| Compound | Symmetry | Case | Functional | Longitudinal acoustic velocity (polycrystalline average) [km s⁻¹] | Polycrystalline transverse sound velocity [km s⁻¹] | Θ_D (elastic) [K] | measured |
|---|---|---|---|---|---|---|---|
| fcc Pt | - | - | EAM (force field) | 4.111 | 1.700 | 231.9 | longitudinal speed of sound = 3.96 km/s (polycrystal, 293 K), transverse speed of sound = 1730 m/s (293 K), Debye temperature = 225 K |
| antifluorite Mg₂Sn | Fm3̄m | - | PET-OMAD-S (machine-learned potential) | 4.450 | 2.441 | 275.3 | Debye temperature = 340 K (from elastic constants, from measured elastic constants) |
| zinc-blende ZnSe | F4̄3m | - | PET-OMAD-S (machine-learned potential) | 4.312 | 2.284 | 269.7 | longitudinal speed of sound = 4.58 km/s, transverse speed of sound = 2.46 km/s, Debye temperature = 276 K |
| Nb2Fe2SbAs | P-4m2 | - | DFT-PBEsol | 6.107 | 3.311 | 436.7 | - |
| NbWMo₂ | Fm3̄m | - | PET-OMAD-S (machine-learned potential) | 5.455 | 2.721 | 361.7 | - |
| fcc Ac | - | - | PET-OMat-S (machine-learned potential) | 1.877 | 0.856 | 80.49 | - |
| Ti₃BPb | Pm3̄m | - | PET-OMAD-S (machine-learned potential) | 5.366 | 3.035 | 398.4 | - |
| CaZnC₂O₆ | R3̄ | - | DFT-PBEsol | 6.682 | 3.393 | 514.1 | - |
| ordered Mo₃Si₀.₅Ge₀.₅ | Pm3̄ | - | DFT (LDA) | 6.788 | 3.722 | 509.3 | - |
| luzonite AlGa3As4 | P-43m | - | PET-OMAD-S (machine-learned potential) | 4.827 | 2.756 | 321.6 | - |
| cubic BAs | F4̄3m | at 12 GPa | PET-OMAD-S (machine-learned potential) | 7.759 | 4.568 | 647.1 | BAs (zincblende, F-43m) at ambient pressure: Debye temperature = 800 K |
| NaCl-type LaP | - | at 8 GPa | PET-OMAD-S (machine-learned potential) | 4.582 | 1.889 | 219.2 | - |